First-principles data

Ti4SiN2 (#63)
functional: r²SCAN
E_form: -1.43 eV atom⁻¹

FeSe (P63/mmc)
functional: PBEsol
atomic volume: 15.0 Å3/atom
experiment: volume 17.06 Å³/atom (diffraction)

YRu4Sb12 (#204)
functional: r²SCAN
E_form: -0.33 eV atom⁻¹

Ba3Sc4O9 (#166), La substitutional on Ba (LaBa), on the 6c site with fractional coordinates (0, 0, 0.42)
functional: HSE06
trap level Et − Ev (0/+): 4.09 eV
trap depth Ec − Et (0/+): 0.86 eV

MnBrCl2 (#12)
functional: r2SCAN+U+rVV10 shifted to the HSE06 gap
computed energy difference ΔE (absorption onset minus band gap): 0.12 eV
optical absorption edge at 10 μm⁻¹ (direct transitions only): 2.09 eV
direct optical absorption coefficient α at λ = 589 nm: 10 per μm
η_max of an ideal 0.5 μm thick solar cell (direct transitions only): 20.9 %

MnTi4N5 (I4/mmm)
functional: HSE06
computed band gap: 0.00 eV

CsTlCoBr4 (#11)
functional: r2SCAN+U+rVV10 shifted to the HSE06 gap
static refractive index n(0): 1.89
high-frequency dielectric constant: 3.58
real refractive index (589 nm): 1.95
Δn(λ → ∞): 0.044
Δn at 589 nm: 0.048
Abbe value: 23

EuCa2Zn2 (#65)
functional: HSE06
minimum optical phonon frequency ω_min at the Γ point (imaginary modes negative): 58.47 cm^-1

HfZrRuCo (110) (#216), film thickness 6.7 Å
functional: PBEsol
E_vac − EF: 4.27 eV

SrPd2CdAl (I-4m2), on the lattice of SrPd2GaAl
functional: r²SCAN
mean NN distance: 2.731 Å
mean distance between the cadmium site and the 4 closest atoms: 2.594 Å

MgHg3Te4 (P-43m), Hg vacancy
functional: r2SCAN+rVV10 with HSE06 band edges
remark: further charges may be stable
trap level Et − Ev (0/2+): 0.02 eV
trap depth Ec − Et (0/2+): 0.74 eV
trap level Et − Ev (2-/0): 0.24 eV
trap depth Ec − Et (2-/0): 0.52 eV

CaMn2F6 (P-31m)
functional: r²SCAN
atomic volume: 13.9 Å3/atom

SrCuTe2Se4 (#121)
functional: r2SCAN+rVV10
ρλ along the worst axis: 49.6 ×10⁻¹⁶ Ω m²

CoNb2S6 (#2), absolute temperature 600 K
functional: r2SCAN+rVV10
lattice thermal conductivity (kL): 4.3 W/(m·K)
kL (no isotope scattering): 4.4 W/(m·K)
κph with boundary scattering for 100 nm grains: 3.6 W/(m·K)
lattice contribution to the thermal diffusivity: 2.1 mm²/s
volumetric specific heat at constant volume: 2.10 MJ/(m³ K)
anharmonic phonon line width in % of frequency (heat-capacity-weighted average): 2.1

Mg2Nb2O7 (C2/m)
functional: DD-r2SCANH
computed Eg (direct): 6.351 eV
median of the optical transition energies: 11.05 eV

Ag5Au12Al2 (#71)
functional: r²SCAN
volume-normalised absorption cross-section of a small spherical particle in water over 400–700 nm: 30 μm²/μm³
volume-normalised absorption cross-section of a small spherical particle in water over 700–1350 nm: 1.3 μm²/μm³

manganochromite (MnCr2O4)
functional: r2SCAN+U
compression modulus: 187 GPa
experiment: bulk modulus 212 GPa (powder, 300 K, synchrotron XRD in helium-loaded diamond-anvil cell)

ScCoAl4 (#51)
functional: r²SCAN
ħω_p: 2.32 eV
Fermi velocity vF (rms): 3.05 ×10⁵ m/s
electrical resistivity times electron MFP: 32.1 ×10⁻¹⁶ Ω m²
smallest principal plasma frequency: 2.27 eV
largest principal value of ωp: 2.38 eV
product of bulk resistivity and mean free path (ρ0λ) along the optimal axis: 30.5 ×10⁻¹⁶ Ω m²

Hf5Ru4Zn (#123)
functional: r²SCAN
ħω_p: 2.52 eV
Fermi velocity vF (rms): 5.22 ×10⁵ m/s
electrical resistivity times electron MFP: 43.9 ×10⁻¹⁶ Ω m²
smallest principal plasma frequency: 1.85 eV
largest principal value of ωp: 2.80 eV
product of bulk resistivity and mean free path (ρ0λ) along the optimal axis: 37.8 ×10⁻¹⁶ Ω m²

Cd5Hg2STe6 (#8), (001) in-plane biaxial strain of +1.2%
functional: PBEsol
E_strain: 1.413 meV atom⁻¹
mean in-plane stress (negative in compression): 0.623 GPa

MgVO3 (#62)
functional: r2SCAN+U
largest site-resolved magnetic moment: 0.78 μB
net magnetization: 0.00 T
FM stabilisation energy against the most favourable competing order: -13 meV per magnetic atom

BaScF6 (#166)
functional: HSE06
highest F on-site moment magnitude within atom-centered spheres: 0.17 μB

Na2YVF8 (#65)
functional: r2SCAN+U
VB1–VB2 splitting in the spin channel of the VBM: 0.42 eV

CrFe14Ge (#65)
functional: r²SCAN
ρλ along the worst axis: 16.1 ×10⁻¹⁶ Ω m²
transport spin polarization: 60 %

MnGeO3 (Pmma)
functional: r2SCAN + spin-orbit coupling
magnetic anisotropy constant K: 0.21 MJ/m³
anisotropy energy E_ani: 0.066 meV per magnetic atom
experiment: MnGeO3 (orthopyroxene (enstatite type), Pbca): magnetic anisotropy constant 0.0043 MJ/m³ (K1 within the (100) plane, antiferromagnetic state)

Ni2Si on BAs(001)
functional: r2SCAN with HSE06 band edges
remark: this method failed a lab check: a barrier's change between two contacts on one III–V crystal; this method failed a lab check: a barrier's change between two nitrides or other such compounds on Si or Ge
φBn: 1.31 eV
φBp: 0.455 eV

LaPdGe (#187)
functional: r²SCAN
La 5d projected DOS at the Fermi level (states/eV per La atom): 0.68
La 4f projected DOS at the Fermi level (states/eV per La atom): 0.099
Pd 4d projected DOS at the Fermi level (states/eV per Pd atom): 0.30
Ge 4s projected DOS at the Fermi level (states/eV per Ge atom): 0.016
Ge 4p projected DOS at the Fermi level (states/eV per Ge atom): 0.81

zinc-blende AlP (#216)
functional: optB88-vdW
isotropic aggregate VP: 7.917 km/s
speed of sound (shear waves, polycrystal): 4.540 km/s
ΘD (elastic): 542.3 K
experiment: Debye temperature 687 K (300 K)

CoPt2Cu2Al (#42)
functional: PET-OMat-S (machine-learned potential)
E_form: -0.05 eV atom⁻¹

Ca2GeO4 (#70), holes
functional: r2SCAN + spin-orbit coupling
peak τ-scaled power factor σS²/τ at 300 K: 15 ×10¹⁰ W/(m K² s)
peak τ-scaled power factor σS²/τ at 600 K: 22 ×10¹⁰ W/(m K² s)
peak τ-scaled power factor σS²/τ at 900 K: 24 ×10¹⁰ W/(m K² s)

CsAgBr2 (#63)
functional: HSE06
high-frequency dielectric constant: 3.38
refraction index: 1.84
linear birefringence: 0.032
below-bandgap Fresnel reflectance: 0.087
high-frequency polarizability α∞: 13.9 Å³ per formula unit

LaHfTiIr2 (#119)
functional: r²SCAN
total DOS at the Fermi energy calculated with SOC: 1.02 per eV per atom
cohesive energy including spin-orbit coupling: 6.33 eV atom⁻¹